DFT results

At the a learned potential, harmonic, on a structure that the potential relaxed and DFT didn't level, Na11AgAl4F24 [R3] shows an upper edge divided by lower edge of the lowest-frequency gap in the phonon spectrum computed with a machine-learning force field (1 without a gap) of 1.04, a zero-point energy from a machine-learned potential of 53.7 meV/atom and a vibrational contribution to the entropy at T = 298 K (ML potential) of 952 J/(mol K). At the r2SCAN level, Sc₄RhZn₂In [R3̄m] shows a ΔE_hull of 19 meV/atom, an E_coh per atom of 3.96 eV per atom, a D(EF) of 0.56 per eV per atom, a bare electronic specific heat coefficient γ of 10.64 mJ/(mol K²) and a D_calc of 5.79 g/cm^3. According to PBEsol+DMFT, Ta6TiV3Ag2 [I4mm] has a Sommerfeld parameter γ of 41.12 mJ/(mol K²). At the PBEsol+DMFT level, BaCuTeO6 [P312] shows a Sommerfeld parameter γ of 11.880 mJ/(mol K²). According to r²SCAN, harmonic, chalcopyrite BeSiP₂ has a r2SCAN ratio of the top to the bottom of the first phonon gap (1 if gapless) of 1.14, a zero-point energy (r2SCAN) of 71.0 meV/atom and a harmonic vibrational entropy at 298 K from r2SCAN of 64.4 J/(mol K). At the r2SCAN level, ZrTi₂Ni₂Pd₂As₄ [Pm] shows a ΔE_hull of 42 meV/atom, an E_coh per atom of 4.78 eV per atom, a D(EF) of 0.24 per eV per atom, a bare electronic specific heat coefficient γ of 6.2 mJ/(mol K²) and a D_calc of 7.64 g/cm^3. At the PET-OMat, harmonic, at constant volume, on a structure that the potential relaxed and DFT didn't level, Nb₂FeCo [P2/c] shows a constant-volume heat capacity CV at 298 K (MLIP, harmonic approximation) of 93.6 J/(mol K). At the r2SCAN level, BaLaAu4 [P6/mmm] shows a ΔE_hull of 0.0 meV/atom, an E_coh per atom of 4.13 eV per atom, a D(EF) of 0.66 per eV per atom, a bare electronic specific heat coefficient γ of 9.30 mJ/(mol K²), a D_calc of 11.1 g/cm^3 and a DFT+SOC formation energy of -0.855 eV per atom. At the PET-OMAD-S (machine-learned potential) level, Hf₂N₂S [P3̄m1] shows a lowest zone-center optical phonon frequency (negative if imaginary) of 118.4 cm-1, an average linear CTE at 300 K of 6.796 ppm/°C, a linear thermal expansion coefficient perpendicular to the c axis at 300 K of 4.622 ppm/°C, a linear thermal expansivity along c at 300 K of 11.15 ppm/°C, a thermodynamic Grüneisen parameter γth at 300 K of 1.492 and a heat capacity at 300 K under constant pressure of 98.85 J/(mol K). At the r2SCAN level, Te [P3₁21] (pressurized to 0.5 GPa) shows an entropy at 298.15 K of 49.78 J/(mol K). In the lab, Te (P3121) at ambient pressure shows a standard entropy of 49.7 J/(mol K) (298.15 K, evaluated compilation). According to r²SCAN+rVV10, La₂BiSb [R3̄m] has a ΔE_hull of 0.0 meV/atom, an E_coh per atom of 4.86 eV per atom, a D(EF) of 0.08 per eV per atom, a bare electronic specific heat coefficient γ of 0.72 mJ/(mol K²), a D_calc of 7.10 g/cm^3 and a DFT+SOC formation energy of -1.412 eV per atom. At the r2SCAN level, Sr₂YPtO₆ [Fm3̄m] shows a ΔE_hull of 33 meV/atom, an E_coh per atom of 5.49 eV per atom, a D(EF) of 0.38 per eV per atom, a bare electronic specific heat coefficient γ of 8.9 mJ/(mol K²), a D_calc of 6.60 g/cm^3 and a DFT+SOC formation energy of -2.473 eV per atom. According to r2SCAN, NaSCN [Pnma] has a phonon entropy at 50 K of 12.8 J/(mol K), a phonon entropy at 100 K of 38.4 J/(mol K), a phonon entropy at 200 K of 79.2 J/(mol K), a phonon entropy at 298 K of 108.4 J/(mol K), a phonon entropy at 600 K of 166.4 J/(mol K) and a phonon entropy at 1000 K of 212.8 J/(mol K). When NaSCN (Pnma) is measured, the standard entropy is 113 J/(mol K) (rhombic, 298 K). According to r²SCAN+rVV10, MgGaAlTe₂Se₂ [P1] has a phonon entropy at 50 K of 39.2 J/(mol K), a phonon entropy at 100 K of 98.0 J/(mol K), a phonon entropy at 200 K of 189.0 J/(mol K), a phonon entropy at 298 K of 252.0 J/(mol K), a phonon entropy at 600 K of 369.6 J/(mol K) and a phonon entropy at 1000 K of 457.8 J/(mol K). According to r2SCAN, CrMn₆Ge₆ [P6/mmm] has a ΔE_hull of 56 meV/atom, an E_coh per atom of 3.64 eV per atom, a D(EF) of 0.34 per eV per atom, a bare electronic specific heat coefficient γ of 10.4 mJ/(mol K²) and a D_calc of 7.42 g/cm^3. At the r2SCAN level, La₂Rh₅Cu₂In [P4/mbm] shows a ΔE_hull of 66 meV/atom, an E_coh per atom of 5.00 eV per atom, a D(EF) of 0.77 per eV per atom, a bare electronic specific heat coefficient γ of 18.1 mJ/(mol K²) and a D_calc of 9.88 g/cm^3. At the r2SCAN level, La₂Pd₄Sn₃Sb [P4̄m2] shows a ΔE_hull of 46 meV/atom, an E_coh per atom of 4.52 eV per atom, a D(EF) of 0.58 per eV per atom, a bare electronic specific heat coefficient γ of 13.6 mJ/(mol K²), a D_calc of 8.57 g/cm^3 and a DFT+SOC formation energy of -0.862 eV per atom. At the r2SCAN level, Nb₄Mo₃Rh [Pmmm] shows a ΔE_hull of 11 meV/atom, an E_coh per atom of 6.22 eV per atom, a D(EF) of 0.65 per eV per atom, a bare electronic specific heat coefficient γ of 12.32 mJ/(mol K²) and a D_calc of 9.59 g/cm^3. According to r2SCAN, FeRh₉Ir₂ [P4/mmm] has a ΔE_hull of 24 meV/atom, an E_coh per atom of 5.69 eV per atom, a D(EF) of 1.00 per eV per atom, a bare electronic specific heat coefficient γ of 28.3 mJ/(mol K²), a D_calc of 13.79 g/cm^3 and a DFT+SOC formation energy of -0.044 eV per atom. At the harmonic phonons in HSE06 (as a correction to r²SCAN's) level, SrTm2O4 [Pnma] shows a HSE06 vibrational entropy S_vib at 298 K of 167.3 J/(mol K), a harmonic vibrational specific heat Cv at T = 298 K calculated with HSE06 of 145.6 J/(mol K), an ω_upper/ω_lower of the lowest phonon gap (HSE06, 1 if none) of 1.04, an ω_max(Γ) (HSE06, no LO-TO splitting) of 628 cm-1, a frequency of the most unstable phonon mode in HSE06 (negative, or 0 if all modes are stable) of 0 cm-1 and a lowest zone-center optical phonon frequency (HSE06, imaginary shown as negative) of 57 cm-1. According to PBEsol+DMFT, full-Heusler VRu₂Ga has a Sommerfeld parameter γ of 2.084 mJ/(mol K²). According to r2SCAN, TaCuAu₂ [P4mm] has a ΔE_hull of 88 meV/atom, an E_coh per atom of 4.69 eV per atom, a D(EF) of 0.61 per eV per atom, a bare electronic specific heat coefficient γ of 5.80 mJ/(mol K²), a D_calc of 16.51 g/cm^3 and a DFT+SOC formation energy of -0.025 eV per atom. According to r²SCAN+U, TlMn₂O₄ [C2/c] has a ΔE_hull of 84 meV/atom, a D(EF) of 0.14 per eV per atom, a bare electronic specific heat coefficient γ of 2.31 mJ/(mol K²), a D_calc of 7.05 g/cm^3 and a DFT+SOC formation energy of -1.601 eV per atom. According to r2SCAN, La₅Ga₂Sn [I4/mcm] has a ΔE_hull of 0.0 meV/atom, an E_coh per atom of 4.23 eV per atom, a D(EF) of 0.63 per eV per atom, a bare electronic specific heat coefficient γ of 11.84 mJ/(mol K²), a D_calc of 6.32 g/cm^3 and a DFT+SOC formation energy of -0.660 eV per atom.